DFT results

HSE06+D3 gives SbOCl (P4/nmm) a theoretical band gap of 2.71 eV.

DFT-HSE06 gives MgHfSiO5 (Cc) (at 8 GPa) a theoretical band gap of 6.30 eV.

DFT-HSE06 predicts that C$_6$H$_8$Br$_2$Cl$_4$N$_4$Pd (C2/c) has a theoretical band gap of 3.29 eV.

PBEsol+SOC gives TiNbMoRu (F-43m) a theoretical band gap of 0.00 eV.

DFT-PBEsol predicts that Nb$_4$ZnSiC$_2$ (P-6m2) has a theoretical band gap of 0.00 eV.

r2SCAN+U+rVV10 predicts that NiSc$_2$SbO$_6$ (P-1) has a theoretical band gap of 2.59 eV.

DFT-r2SCAN gives Ta2VRu5B2 (P4/mbm) a theoretical band gap of 0.00 eV.

DFT-HSE06 gives Li$_2$V$_7$Si$_4$S$_{16}$ (P1) a theoretical band gap of 2.56 eV.

DFT-HSE06 gives vanadium boride (VB$_3$) (R-3m) a theoretical band gap of 0.00 eV.

r2SCAN+rVV10 gives Ba$_2$OS (Pnma) a theoretical band gap of 2.42 eV.

DFT-HSE06 predicts that C$_{10}$H$_{10}$BiN$_{11}$ (Cmc2$_1$) has a theoretical band gap of 3.94 eV.

r2SCAN+U+rVV10 gives potassium manganese chloride (K$_2$MnCl$_4$) (P2$_1$/c) a theoretical band gap of 4.62 eV.

HSEsol predicts that copper indium aluminum telluride (CuIn$_4$AlTe$_8$) (P-42m) has a theoretical band gap of 1.16 eV.

DFT-r2SCAN predicts that Hf3Zr2 (Cmcm) has a theoretical band gap of 0.00 eV.

HISS gives cesium rubidium lithium fluoride (Cs$_2$Rb$_3$LiF$_6$) (C2) a theoretical band gap of 7.76 eV.

DFT-PBEsol gives a (010)-oriented surface of zirconium tantalum molybdenum carbide (Zr$_2$Ta$_2$MoC$_5$) (Imm2) (4.5 Å slab) a theoretical band gap of 0.00 eV.

DFT-HSE06 gives hafnium titanium oxide (HfTi$_2$O$_6$) (Pbcn) a theoretical band gap of 4.85 eV.

DFT-HSE06 gives KHO (Cmc2$_1$) a theoretical band gap of 5.60 eV.

G0W0 with spin-orbit coupling gives calcium yttrium hafnium selenide (CaY$_2$HfSe$_6$) (Pmn2$_1$) a theoretical band gap of 1.46 eV.

DFT-HSE06 predicts that a (001) film of Nb2Ru (about 10 Å thick) has a theoretical band gap of 0.00 eV.

DFT-HSE06 predicts that Nb$_2$Co$_3$Cu intermetallic (R-3m) has a theoretical band gap of 0.00 eV.

DFT-HSE06 gives bismuth protactinium neptunium oxide (BiPaNpO$_6$) (P3m1) a theoretical band gap of 3.06 eV.

DFT-r2SCAN gives ErFe4Ge2 (Pnnm) (remark: 4f levels left out) a theoretical band gap of 0.00 eV.

DFT-HSE06 predicts that cadmium zinc sulfide (CdZn$_4$S$_5$) (I-4) has a theoretical band gap of 3.04 eV. Measurements on CdZn4S5 (alloy, F-43m) find a band gap of 3.25 eV (film, 190 nm, optical absorption).

DFT-r2SCAN predicts that MoPt intermetallic (P4/mmm) has a theoretical band gap of 0.00 eV.

DFT-r2SCAN predicts that indium fluoride (InF$_3$) (R-3c) has a theoretical band gap of 5.12 eV. When it is measured, the band gap is 8.2 eV.

DFT-HSE06 gives a random alloy of Cd0.875Fe0.125Se (P63mc) a theoretical band gap of 1.71 eV.

DFT-HSE06 gives Ca4AsSe2Cl (I4/mmm) a theoretical band gap of 2.30 eV.

DFT-HSE06 predicts that Zn(IO$_3$)(OH) (Cc) has a theoretical band gap of 4.97 eV.

DFT-HSE06 gives europium magnesium ruthenium hydride (EuMgRuH$_6$) (F-43m) a theoretical band gap of 1.59 eV.

DFT-HSE06 predicts that As$_2$Se$_2$Cl (P-1) has a theoretical band gap of 2.18 eV.

DFT-HSE06 predicts that lithium technetium nitride (Li$_{14}$Tc$_2$N$_9$) (P-3) has a theoretical band gap of 0.00 eV.